Computed values

xenotime yttrium phosphate (YPO4) (I4_1/amd, tetragonal) / r²SCAN, harmonic / r2SCAN ratio of the top to the bottom of the first phonon gap (1 if gapless): 1.13 / E_ZPE (r2SCAN): 90.2 meV atom⁻¹ / lattice vibrational entropy (r2SCAN, T = 298 K): 93.0 J/(mol K); vs experiment: standard entropy = 93.84 J/(mol K) (298.15 K, experimental value quoted from Gavrichev et al. 2010)
K4HgP2 (R-3m, rhombohedral) / PBEsol / frequency of the lowest Γ-point optical mode (negative values denote imaginary frequencies): 52.20 cm-1 / α_V/3 (300 K): 26.74 ppm/K / α_⊥c(300 K): 35.28 ppm/K / α_c at 300 K: 9.653 ppm/K / heat-capacity-weighted average of the mode Grüneisen parameters at 300 K: 1.254 / heat capacity at constant pressure (300 K): 173.25 J/(mol K)
NaHF2 (sodium bifluoride) (Pnnm, orthorhombic) / PBEsol, harmonic / vibrational entropy at 298 K (PBEsol): 89.2 J/(mol K) / PBEsol-calculated frequency of the lowest-lying cell-doubling phonon (negative for an unstable mode): 53 cm-1 / highest Γ-point phonon frequency without LO-TO splitting (PBEsol): 1693 cm-1 / centroid of the PBEsol phonon density of states: 511 cm-1 / harmonic ZPVE at the GGA-PBEsol level: 95.0 meV atom⁻¹ / ratio of upper to lower edge frequency of the lowest phonon band gap (PBEsol, 1 if no gap): 2.09; vs experiment: NaHF2 (R-3m): standard entropy = 90.9 J/(mol K) (298 K), highest zone-centre phonon = 1500 cm⁻¹ (A2u, HF2 asymmetric stretch, broad band, vibrational and neutron spectroscopy)
Zr3Al2C4 (R-3m) / PET-MAD, harmonic, on a structure that the potential relaxed and DFT didn't / MLIP ratio of the top to the bottom of the first phonon gap (1 if gapless): 1.09 / E_ZP (ML potential): 71.3 meV atom⁻¹ / harmonic lattice entropy at 298 K from ML force field phonons: 150.3 J/(mol K)
tetragonal platinum(II) sulfide (PtS) / PET-OMAD-S (machine-learned potential) / standard entropy at 298.15 K: 59.40 J/(mol K); vs experiment: standard entropy = 55.1 J/(mol K) (298 K)
half-Heusler ScAuSn (F-43m) / PBEsol / frequency of the lowest Γ-point optical mode (negative values denote imaginary frequencies): 153.0 cm-1 / α_V/3 (300 K): 9.865 ppm/K / heat-capacity-weighted average of the mode Grüneisen parameters at 300 K: 1.686 / heat capacity at constant pressure (300 K): 72.39 J/(mol K) / standard entropy at 298.15 K: 109.59 J/(mol K)
RbKMg2F6 (Fm-3m) / PBE / mean clamped-ion dielectric constant: 2.127 / α_V/3 (300 K): 20.42 ppm/K / heat-capacity-weighted average of the mode Grüneisen parameters at 300 K: 1.506 / heat capacity at constant pressure (300 K): 226.5 J/(mol K) / standard entropy at 298.15 K: 260.1 J/(mol K) / n_avg (long-wavelength limit, mean over directions): 1.458
CsNd2CuSe4 (Cmcm, orthorhombic) / PBEsol, harmonic / vibrational entropy at 298 K (PBEsol): 340.0 J/(mol K) / PBEsol-calculated frequency of the lowest-lying cell-doubling phonon (negative for an unstable mode): 20 cm-1 / highest Γ-point phonon frequency without LO-TO splitting (PBEsol): 201 cm-1 / centroid of the PBEsol phonon density of states: 115 cm-1 / harmonic ZPVE at the GGA-PBEsol level: 21.4 meV atom⁻¹ / ratio of upper to lower edge frequency of the lowest phonon band gap (PBEsol, 1 if no gap): 1